Simulation summary

LiBaNbO4 (lithium barium niobium oxide) (space group I-4); HSE; calculated direct band gap 6.58 eV; ρ_calc 4.30 g/cc; energy above the convex hull of competing phases 42 meV per atom
Ti-Ag-Cu compound TiAgCu2 (space group I-4m2); PET-OMat-S (machine-learned potential); C44 74.41 GPa; VRH Poisson's ratio 0.386; vL (polycrystal) 4.539 km/s; speed of sound (shear waves, polycrystal) 1.958 km/s; Debye temperature (elastic) 270.1 K
Zr2TiSb3 (space group R-3m); r2SCAN+rVV10; ρ_calc 6.92 g/cc; energy above the convex hull of competing phases 41 meV per atom; energy of cohesion 4.93 eV per atom; density of states at the Fermi level 0.71 per eV per atom
Ge3 Si2 Sn1 (space group P3m1); r²SCAN; formation energy per atom 0.08 eV per atom
Mg5Ag (space group R-3m); r²SCAN; V/N 21.4 Å³ per atom
SrMgGa3 (space group I-4m2); r²SCAN; formation energy per atom -0.46 eV per atom
Ag-Hg compound AgHg3 (space group Pm-3m); r²SCAN; net magnetic moment μ 0.00 μ_B/atom
Ru-Ag-Cu compound RuAgCu2 (space group P4/mmm); MACE-MPA-0 (machine-learned potential); lowest Γ-point phonon frequency excluding acoustic modes (imaginary reported as negative) -48.92 cm⁻¹
KBi (space group Cmcm); r2SCAN with spin-orbit coupling; E_inv (r2SCAN, negative for inverted bands) -0.32 eV
V2P (divanadium phosphide) (space group Pmmn), double counting: fixed, kelvin: 600; PBEsol+DMFT at 600 K with a fixed double counting, paramagnetic; DMFT bandgap Eg in the PM phase 0.0 eV; DFT+DMFT mass enhancement factor 1.5; coefficient of the T-linear electronic heat capacity per formula unit in DMFT 11.5 mJ/(mol K²); largest dynamically screened local magnetic moment along a single axis in the paramagnetic phase (DMFT) 0.6 Bohr magnetons; largest single-axis instantaneous local moment from dynamical mean-field theory 1.95 Bohr magnetons
scheelite hafnium germanate; GGA-PBE; calculated energy band gap 4.27 eV
Ca3V2O8 (calcium orthovanadate) (space group C2/m); r²SCAN; net magnetic moment μ 0.00 μ_B/atom
B1 cesium fluoride; GGA-PBE; VRH Poisson's ratio 0.303; vL (polycrystal) 2.760 km/s; speed of sound (shear waves, polycrystal) 1.468 km/s; Debye temperature (elastic) 159.9 K [experimental value: Poisson's ratio 0.323 (NaCl structure, polycrystal, 298 K, Voigt-Reuss-Hill average of single-crystal constants, from single-crystal elastic constants), Debye temperature 245 K (from measurements near half the Debye temperature)]
MgBeTe2 (magnesium beryllium telluride) (space group Pmc2_1); r2SCAN+rVV10; ρ_calc 4.34 g/cc; energy of cohesion 3.37 eV per atom
As1 S2 Tl1 (space group R-3); HSE; calculated direct band gap 2.11 eV [experimental value: As1 S2 Tl1 (lorandite, P21/c): band gap 2.25 eV (single crystal, polarized optical spectroscopy)]
P8 S1 Sn9 (space group I4/mmm); GGA-PBEsol; compression modulus 81 GPa